Computed values

| crystal | space group | system | expt. | theory | remark | result |
|---|---|---|---|---|---|---|
| KInO2 | R-3m | - | - | HSE06 | - | calculated minimum direct energy gap 3.87 eV |
| SrCaTeSe | R3m | - | - | HSE06 | - | calculated minimum direct energy gap 3.26 eV; calculated band gap including spin-orbit coupling 2.14 eV; calculated spin-orbit-corrected direct band-gap energy 3.13 eV |
| HoBiS3 | R3c | - | - | HSE06 | 4f levels left out | calculated minimum direct energy gap 2.53 eV |
| SnGeTe2 | Pmn21 | - | - | HSE06 | - | calculated minimum direct energy gap 0.63 eV; calculated band gap including spin-orbit coupling 0.15 eV |
| Li6HfTi2N6 | P-3 | - | - | HSE06 | - | calculated minimum direct energy gap 3.35 eV; calculated band gap including spin-orbit coupling 2.59 eV; calculated spin-orbit-corrected direct band-gap energy 3.34 eV |
| AgNbO3 | Pbcm | - | band gap 2.8 eV (polycrystal, UV-vis absorption) | PBEsol | - | calculated minimum direct energy gap 1.61 eV |
| ceria (CeO2) | - | using the r²SCAN-relaxed structure | smallest direct gap 3.37 eV (fluorite, powder, diffuse reflectance) | HSE06 with spin-orbit coupling | - | calculated minimum direct energy gap 3.61 eV |
| NiIrF6 | R-3 | - | - | HSE06 | - | calculated minimum direct energy gap 2.14 eV |
| RbPb2BiCl8 | P2/m | - | - | HSE06 | - | calculated minimum direct energy gap 4.03 eV; calculated band gap including spin-orbit coupling 2.69 eV; calculated spin-orbit-corrected direct band-gap energy 3.05 eV |
| In3SbSe6 | P21/m | - | - | HSE06 | - | calculated minimum direct energy gap 1.33 eV; calculated band gap including spin-orbit coupling 1.10 eV; calculated spin-orbit-corrected direct band-gap energy 1.30 eV |
| YTiSbO6 | P312 | - | - | r²SCAN | - | calculated minimum direct energy gap 3.55 eV; calculated band gap including spin-orbit coupling 3.40 eV |
| SnS | R3m | - | SnS (herzenbergite, Pnma): band gap 1.1 eV (indirect); SnS (orthorhombic, Pnma): smallest direct gap 1.3 eV (bulk) | HSE06 | - | calculated minimum direct energy gap 0.28 eV; calculated band gap including spin-orbit coupling 0.16 eV; calculated spin-orbit-corrected direct band-gap energy 0.16 eV |
| C7H7LiO4 | P21/c | - | - | HSE06 | - | calculated minimum direct energy gap 4.26 eV; calculated band gap including spin-orbit coupling 4.26 eV |
| CsK2Au3As2 | R-3m | - | - | r2SCAN+rVV10 | - | calculated minimum direct energy gap 1.15 eV; calculated band gap including spin-orbit coupling 0.88 eV |
| chalcopyrite MgGeAs2 | - | - | - | HSE06 | - | calculated minimum direct energy gap 1.51 eV; calculated band gap including spin-orbit coupling 1.44 eV; D_calc 4.15 g/cc; decomposition energy (negative if stable) 8 meV per atom |
| Mg3Ge2O5(OH)4 | P31m | - | - | HSE06 | - | calculated minimum direct energy gap 4.82 eV; calculated band gap including spin-orbit coupling 4.81 eV |
| C22H42Cl4N4Pd | C2/m | - | - | HSE06 | - | calculated minimum direct energy gap 3.60 eV; calculated band gap including spin-orbit coupling 3.52 eV |
| C15H13MnN2O4 | P-1 | - | - | HSE06 | - | calculated minimum direct energy gap 3.15 eV; calculated band gap including spin-orbit coupling 3.12 eV |
| Ca4Sb3 | Pbam | - | - | r2SCAN+rVV10 | - | calculated minimum direct energy gap 0.43 eV; calculated band gap including spin-orbit coupling 0.33 eV |
| Fr2VSeS2 | C2/m | - | - | HSE06 | - | calculated minimum direct energy gap 2.17 eV; calculated band gap including spin-orbit coupling 2.08 eV; calculated spin-orbit-corrected direct band-gap energy 2.17 eV |
| Ca9In10Si12O48 | F222 | - | - | HSE06 | - | calculated minimum direct energy gap 4.41 eV |
| CsNaSn2Br6 | R3 | - | - | HSE06 | - | calculated minimum direct energy gap 2.42 eV; calculated band gap including spin-orbit coupling 2.08 eV; calculated spin-orbit-corrected direct band-gap energy 2.18 eV |
| Ba2Cu2Te2S | C2/m | - | - | HSE06 | - | calculated minimum direct energy gap 1.69 eV; calculated band gap including spin-orbit coupling 1.46 eV; calculated spin-orbit-corrected direct band-gap energy 1.55 eV |
| LiMgSbO4 | Imma | - | - | HSE06 | - | calculated minimum direct energy gap 4.72 eV; D_calc 4.55 g/cc; decomposition energy (negative if stable) 8 meV per atom |
| Tl2Tm2PaS6 | C2/m | - | - | HSE06 | 4f levels left out | calculated minimum direct energy gap 2.02 eV |
| (NH4)2HAsO4 | P21/c | - | - | HSE06 | - | calculated minimum direct energy gap 6.10 eV; calculated band gap including spin-orbit coupling 6.10 eV |
| AcMgAgP2 | P3m1 | - | - | HSE06 | - | calculated minimum direct energy gap 1.99 eV; calculated band gap including spin-orbit coupling 1.35 eV; calculated spin-orbit-corrected direct band-gap energy 1.96 eV |
| VAsO4 | I41md | - | - | r2SCAN+U | - | calculated minimum direct energy gap 0.47 eV |
| Pm4SmN5 | I4 | - | - | r²SCAN | 4f levels left out | calculated minimum direct energy gap 0.31 eV |
| HgCrIO6 | P312 | - | - | HSE06 | - | calculated minimum direct energy gap 2.03 eV; calculated band gap including spin-orbit coupling 1.90 eV |
| RaPuF6 | R-3m | - | - | r²SCAN | - | calculated minimum direct energy gap 1.51 eV; calculated band gap including spin-orbit coupling 1.52 eV |
| BaYCuTe3 | Cmcm | - | - | HSE06 | - | calculated minimum direct energy gap 1.52 eV; calculated band gap including spin-orbit coupling 0.91 eV |